Simulation summary

compound; space group; case; measured; functional; remark; result
BaVNiP2; I-4m2, No. 119; biaxial ε∥ = -1%, (001) plane; -; PBEsol+DMFT; -; γel 28.240 mJ/(mol K²)
Hf2PdAu3; P4mm, No. 99; -; -; DFT-r2SCAN; -; "E_above_hull 0.0 meV per atom; cohesive energy per atom 5.24 eV/atom; D(EF) 0.23 per eV per atom; bare linear specific-heat coefficient γb 3.24 mJ/(mol K²); density ρ 16.28 g/cm^3; E_form (SOC) -0.755 eV/atom"
SrAg2InS4; I-42m, No. 121; -; -; DFT-r2SCAN; -; "E_above_hull 22 meV per atom; cohesive energy per atom 3.63 eV/atom; D(EF) 0.26 per eV per atom; bare linear specific-heat coefficient γb 4.96 mJ/(mol K²); density ρ 4.93 g/cm^3"
Rh7Ag; Fm-3m, No. 225; -; -; PBEsol+DMFT; -; γel 39.560 mJ/(mol K²)
TiNi3Ge2; P63/mmc, No. 194; -; -; PBEsol+DMFT; -; γel 11.604 mJ/(mol K²)
La3Ir2Sn4; C2/m; -; -; DFT-r2SCAN; -; "E_above_hull 62 meV per atom; cohesive energy per atom 5.13 eV/atom; D(EF) 0.52 per eV per atom; bare linear specific-heat coefficient γb 11.07 mJ/(mol K²); density ρ 8.98 g/cm^3; E_form (SOC) -0.782 eV/atom"
VCr3; Immm, No. 71; -; -; DFT-r2SCAN; -; "E_above_hull 31 meV per atom; cohesive energy per atom 3.75 eV/atom; D(EF) 0.64 per eV per atom; bare linear specific-heat coefficient γb 6.04 mJ/(mol K²); density ρ 6.66 g/cm^3"
Co2AuSn4; R-3m, No. 166; -; -; PBEsol+DMFT; -; γel 10.493 mJ/(mol K²)
Li4FeSbTe2O12; P1, No. 1; -; -; harmonic phonons (r2SCAN, with PBEsol+U's Born charges); -; "harmonic vibrational entropy at 298 K from r2SCAN 324 J/(mol K); r²SCAN-calculated harmonic lattice heat capacity Cv at 298 K 364 J/(mol K); max. phonon frequency at q = 0 (r2SCAN, without NAC) 783 1/cm; largest-magnitude imaginary frequency in the r2SCAN phonon spectrum (shown as negative, 0 if none) 0 1/cm; softest optical mode frequency at the Γ point (r2SCAN, negative for an unstable mode) 65 1/cm; mean phonon wavenumber at the r²SCAN level 397 1/cm"
CrRu3Al2; Cmmm, No. 65; -; -; PBEsol+DMFT; -; γel 14.280 mJ/(mol K²)
Y2Ni2Ga; Immm, No. 71; -; -; DFT-r2SCAN; -; "lattice vibrational entropy at 50 K 19.0 J/(mol K); lattice vibrational entropy at 100 K 66.5 J/(mol K); lattice vibrational entropy at 200 K 139.0 J/(mol K); lattice vibrational entropy at 298 K 186.0 J/(mol K); lattice vibrational entropy at 600 K 271.5 J/(mol K); lattice vibrational entropy at 1000 K 335.0 J/(mol K)"
YOs2Si2; I4/mmm, No. 139; -; -; DFT-r2SCAN; -; "E_above_hull 0.0 meV per atom; cohesive energy per atom 6.72 eV/atom; D(EF) 0.52 per eV per atom; bare linear specific-heat coefficient γb 6.10 mJ/(mol K²); density ρ 10.46 g/cm^3; E_form (SOC) -0.770 eV/atom"
BaCaFeF7; P2/c, No. 13; -; -; r2SCAN+U; -; "lattice vibrational entropy at 50 K 24 J/(mol K); lattice vibrational entropy at 100 K 79 J/(mol K); lattice vibrational entropy at 200 K 185 J/(mol K); lattice vibrational entropy at 298 K 266 J/(mol K); lattice vibrational entropy at 600 K 427 J/(mol K); lattice vibrational entropy at 1000 K 551 J/(mol K)"
NiAgCu2; I4/mmm; (100) surface, 5.6 Å film; -; PBEsol+DMFT; -; γel 15.248 mJ/(mol K²)
Y4AgBiS8; R3m, No. 160; -; -; r2SCAN+rVV10; -; "constant-volume heat capacity at 50 K 101 J/(mol K); constant-volume heat capacity at 100 K 207 J/(mol K); constant-volume heat capacity at 200 K 297 J/(mol K); constant-volume heat capacity at 298 K 323 J/(mol K); constant-volume heat capacity at 600 K 343 J/(mol K); constant-volume heat capacity at 1000 K 347 J/(mol K)"
TiNbSi4(001) slab; C2/m, No. 12; 14.3 Å slab; -; PBEsol+DMFT; -; γel 9.432 mJ/(mol K²)
Sr2NF; R-3m; -; -; DFT-PBEsol; -; "constant-pressure heat capacity at 300 K 94.84 J/(mol K); standard entropy at 298.15 K 124.80 J/(mol K); polarization-averaged long-wavelength refractive index 2.181"
InGaPAs; P3m1, No. 156; -; -; DFT-r2SCAN; -; "wavenumber of the lowest-lying optical phonon at the Brillouin zone centre (negative if imaginary) 56.98 1/cm; orientation-averaged linear thermal expansion coefficient αL(300 K) 5.363 ppm/°C; basal-plane linear expansion coefficient α⊥ at 300 K 5.490 ppm/°C; linear thermal expansivity along c at 300 K 5.108 ppm/°C; Grüneisen coefficient at a temperature of 300 K 0.712; constant-pressure heat capacity at 300 K 91.72 J/(mol K)"
Ni5Cu4(001) slab; I4/mmm, No. 139; 3.5 Å slab; -; PBEsol+DMFT; -; γel 260.55 mJ/(mol K²)
MgScRhO4; Imma, No. 74; -; -; DFT-r2SCAN; -; "constant-volume heat capacity at 50 K 10.5 J/(mol K); constant-volume heat capacity at 100 K 39.2 J/(mol K); constant-volume heat capacity at 200 K 96.6 J/(mol K); constant-volume heat capacity at 298 K 128.8 J/(mol K); constant-volume heat capacity at 600 K 161.0 J/(mol K); constant-volume heat capacity at 1000 K 169.4 J/(mol K)"
TiNb3; Fm-3m, No. 225; -; Ti0.25Nb0.75 (alloy, Im-3m): Sommerfeld coefficient = 10.22 mJ/(mol K²) (normal state, low-temperature specific heat); DFT-r2SCAN; -; "E_above_hull 43 meV per atom; cohesive energy per atom 5.95 eV/atom; D(EF) 1.44 per eV per atom; bare linear specific-heat coefficient γb 13.56 mJ/(mol K²); density ρ 7.60 g/cm^3"
V5Mn4P4; I4/m; -; -; DFT-r2SCAN; -; "E_above_hull 52 meV per atom; cohesive energy per atom 4.51 eV/atom; D(EF) 0.68 per eV per atom; bare linear specific-heat coefficient γb 20.8 mJ/(mol K²); density ρ 6.28 g/cm^3"
amorphous germanium-antimony-tellurium (36 at.% Ge, 34 at.% Sb and 30 at.% Te); -; -; -; r2SCAN+rVV10; a learned potential made the glass; "vibrational entropy S_vib at 300 K 5.40 k_B per atom; zero-point vibrational energy (ZPVE) 21.6 meV per atom"
Rh; R-3m, No. 166; -; Rh (fcc, Fm-3m): standard entropy = 31.556 J/(mol K) (298 K); PET-OMAD-S (machine-learned potential); -; standard entropy at 298.15 K 30.32 J/(mol K)
Y2InC; R-3m, No. 166; -; -; DFT-r2SCAN; -; "E_above_hull 85 meV per atom; cohesive energy per atom 5.10 eV/atom; D(EF) 0.56 per eV per atom; bare linear specific-heat coefficient γb 5.32 mJ/(mol K²); density ρ 5.53 g/cm^3"
PdAuTe4; C2/m, No. 12; -; -; r2SCAN+rVV10; -; "E_above_hull 6 meV per atom; cohesive energy per atom 3.25 eV/atom; D(EF) 0.42 per eV per atom; bare linear specific-heat coefficient γb 5.94 mJ/(mol K²); density ρ 8.87 g/cm^3; E_form (SOC) -0.201 eV/atom"
SrMg2Zn; Cmcm, No. 63; -; -; DFT-r2SCAN; -; "E_above_hull 0.0 meV per atom; cohesive energy per atom 1.83 eV/atom; D(EF) 0.54 per eV per atom; bare linear specific-heat coefficient γb 5.04 mJ/(mol K²); density ρ 3.13 g/cm^3"
LaAl2Ge2; I4/mmm; -; LaAl2Ge2 (P-3m1): Sommerfeld coefficient = 5 mJ/(mol K²) (below about 8 K, from the heat capacity); DFT-r2SCAN; -; "E_above_hull 99 meV per atom; cohesive energy per atom 4.22 eV/atom; D(EF) 0.38 per eV per atom; bare linear specific-heat coefficient γb 4.45 mJ/(mol K²); density ρ 5.45 g/cm^3"
Sc3In2YN6; P2/m; -; -; DFT-r2SCAN; -; "wavenumber of the lowest-lying optical phonon at the Brillouin zone centre (negative if imaginary) 118.2 1/cm; orientation-averaged linear thermal expansion coefficient αL(300 K) 9.222 ppm/°C; Grüneisen coefficient at a temperature of 300 K 1.991; constant-pressure heat capacity at 300 K 244.4 J/(mol K); standard entropy at 298.15 K 241.3 J/(mol K)"
Cu3OsCl8; C222, No. 21; -; -; DFT-r2SCAN; -; "E_above_hull 51 meV per atom; cohesive energy per atom 3.16 eV/atom; D(EF) 0.27 per eV per atom; bare linear specific-heat coefficient γb 7.7 mJ/(mol K²); density ρ 4.36 g/cm^3; E_form (SOC) -0.651 eV/atom"
MgMn3Rh4; Pmmm, No. 47; -; -; DFT-r2SCAN; -; "E_above_hull 0.0 meV per atom; cohesive energy per atom 4.59 eV/atom; D(EF) 0.73 per eV per atom; bare linear specific-heat coefficient γb 13.84 mJ/(mol K²); density ρ 8.87 g/cm^3"
Pd3In(0001) slab; P63/mmc, No. 194; 15.9 Å slab; -; PBEsol+DMFT; -; γel 3.744 mJ/(mol K²)